Simulation summary

[r2SCAN+rVV10] RbAsS3 (P21): mean electron effective mass = 0.73 electron masses
[PBEsol] BaZnHgGa2 (Imm2): formation energy = -0.39 eV per atom
[r2SCAN] orthorhombic intermetallic V2RhIr (#38), 193Ir nuclear gamma resonance (NGR) spectrum: isomer shift against Ir metal (Ir) = 1.40 mm/s
[PBE] CsHoZnTe3 (Cmcm): lattice constant a = 4.424 Å, lattice constant c = 11.696 Å [experiment: a = 4.376, b = 16.721, c = 11.582 Å (153 K, diffraction, on the paper's own axes)]